Calculated properties

crystal & space group & system & functional & remark & result & measured \\
\hline
CaYSe2 & Fd-3m & - & PET-OMat-S (machine-learned potential) & - & G_H 34.58 GPa; polycrystalline Young's modulus (Hill) 86.70 GPa; highest zone-center phonon frequency of the computed cell 205.8 cm-1; E − E(P4/mmm ordering) -3.665 meV/atom; isotropic Poisson ratio (VRH) 0.254; polycrystalline longitudinal sound velocity 4.688 km s⁻¹ & - \\
rhombohedral Bi₂Se₃ & R-3m & - & GW (G0W0@r²SCAN) & - & theoretical bandgap energy 0.85 eV & band gap = 0.2 eV (trigonal layered, optical measurement) \\
Pb₃HgSe₃Te & R3m & - & PBEsol & - & frequency of the lowest Γ-point optical mode (negative values denote imaginary frequencies) 38.80 cm-1 & - \\
CaNiPuS3 & Cmcm & - & r2SCAN & - & total magnetic moment per atom 0.67 μ_B/atom & - \\
VWIr6 & P4/mmm & - & r2SCAN & - & ε_1 at 633 nm 0.99; imaginary part of the dielectric function at 633 nm 46 & - \\
CoAuS₂ & R-3m & - & r2SCAN & - & average on-site harmonic force constant for cobalt 284 N/m; average on-site harmonic force constant for gold 112 N/m; average on-site harmonic force constant for sulfur 227 N/m & - \\
AgCrO₄ & P-1 & - & Boltzmann equation in r²SCAN+U & without scattering by spins & ratio of maximum to minimum directional lattice thermal conductivity at 300 K from the Boltzmann transport equation with r2SCAN+U 4.63; lowest directional κ_L at 300 K (r2SCAN+U, phonon BTE) 0.80 W/m-K; Tr(κ_ph)/3 at 300 K from the phonon Boltzmann equation at the r2SCAN+U level 2.43 W/m-K; r2SCAN+U direction-averaged lattice thermal conductivity κ_L for 20 nm grains at 300 K 1.55 W/m-K & - \\
Ru2CuAl & Pmmm & - & PBEsol & - & bulk modulus B 231 GPa & - \\
Ag₃TiF₇ & R3m & - & r2SCAN & - & main Raman peak position 548 cm-1; area percentage of the strongest Raman peak 47; scattering efficiency of the most intense Raman band 370 ×10⁻⁹ per cm per sr; total Raman efficiency S_tot 770 ×10⁻⁹ per cm per sr; Tr(ε_∞)/3 3.45 & - \\
Zr₃PtAl₃Si₂ & P-62m & - & r2SCAN & - & wavelength of the reflectance dip 460 nm; R at the reflectance dip 44 % & - \\
cubic perovskite SrFeO₃ & Pm-3m & - & r2SCAN & - & total magnetic moment per atom 0.78 μ_B/atom & saturation moment per atom = 0.7 μB (in a saturating field, 4 K, pulsed-field magnetization along [111]) \\
Ca₆GaN₅ & P6₃/mcm & p-type carriers & r²SCAN + SOC & The undoped crystal's own electrons and holes change the coefficient by 10 μV/K or more up to 10¹⁹ per cm³ at 900 K, and the second set's often at heavier doping and lower temperature too. Those values, of which some even have their sign reversed, hang on the gap, and on giving electrons and holes the same relaxation time. r2SCAN usually makes a gap too narrow & thermopower at 300 K for a doping level of 1e+18 cm⁻³ 692 μV/K; thermopower at 300 K for a doping level of 1e+19 cm⁻³ 494 μV/K; thermopower at 300 K for a doping level of 1e+20 cm⁻³ 300 μV/K; thermopower at 300 K for a doping level of 1e+21 cm⁻³ 130 μV/K & - \\
Y₂RhAl₈ & P4/mmm & - & r2SCAN & - & elastic stiffness constant C11 195 GPa; elastic stiffness constant C12 37.9 GPa; elastic stiffness constant C13 45.2 GPa; elastic stiffness constant C33 194 GPa; elastic stiffness constant C44 74.5 GPa; elastic stiffness constant C66 62.0 GPa & - \\
La₄AgGeO & Cmcm & - & r2SCAN & - & imaginary dielectric function ε_2 (interband only) at 0.5 eV 51; imaginary dielectric function ε_2 (interband only) at 0.75 eV 36; imaginary dielectric function ε_2 (interband only) at 1 eV 26; imaginary dielectric function ε_2 (interband only) at 1.25 eV 23; imaginary dielectric function ε_2 (interband only) at 1.5 eV 24; imaginary dielectric function ε_2 (interband only) at 2 eV 12 & - \\
TlInNpBr₆ & P4₂nm & Np-237 Moessbauer spectrometry & r2SCAN & - & δ_IS (Np, rel. to NpAl₂) 0.00 mm/s & - \\
CuMgVO₄ & Cmcm & - & r2SCAN & - & elastic stiffness constant C11 219 GPa; elastic stiffness constant C12 75.6 GPa; elastic stiffness constant C13 68.7 GPa; elastic stiffness constant C22 215 GPa; elastic stiffness constant C23 120 GPa; elastic stiffness constant C33 213 GPa & - \\
PtAgAu₂ & Cm & - & r2SCAN & - & 5d-projected electron count per Pt site in the occupied bands 9.2; normalized first moment of the occupied Pt 5d projected density of states about E_F -2.48 eV; 4d-projected electron count per Ag site in the occupied bands 9.9; normalized first moment of the occupied Ag 4d projected density of states about E_F -4.54 eV; 5d-projected electron count per Au site in the occupied bands 9.7; normalized first moment of the occupied Au 5d projected density of states about E_F -4.32 eV & - \\
Cu₃In & Fm-3m & - & LDA & - & formation energy 0.03 eV per atom & - \\
LaMg₆Ge₂ & P4/mmm & - & r2SCAN & - & imaginary dielectric function ε_2 (interband only) at 3 eV 11; imaginary dielectric function ε_2 (interband only) at 5 eV 3.3 & - \\
ordered Al₀.₇₅Ga₀.₂₅Sb & P-43m & - & LDA & doubtful: it includes the strain energy of another functional's geometry & enthalpy of mixing ΔH_mix from the F-43m end members GaSb and AlSb 3.764 meV/atom & - \\
Na₂TlPuCl₈ & P2/m & - & r²SCAN+rVV10 & - & total magnetic moment per atom 0.00 μ_B/atom & - \\
VTeSe₄ & P-1 & - & r²SCAN+rVV10 & - & elastic stiffness constant C11 90.5 GPa; elastic stiffness constant C12 16.4 GPa; elastic stiffness constant C13 8.5 GPa; elastic stiffness constant C22 33.3 GPa; elastic stiffness constant C23 18.1 GPa; elastic stiffness constant C33 32.0 GPa & - \\
chalcopyrite BeGeP₂ & - & Be vacancy defect (Vac_{Be}), in the growth that favours it most & r²SCAN with HSE06 band edges & further charges may be stable & formation energy ΔE_f with the Fermi level at the center of the bandgap 2.13 eV & - \\
C₆H₁₄Cl₃N₂NaO₈ & P-1 & - & r²SCAN+rVV10 & - & electron effective mass m* 6.60 m0 & - \\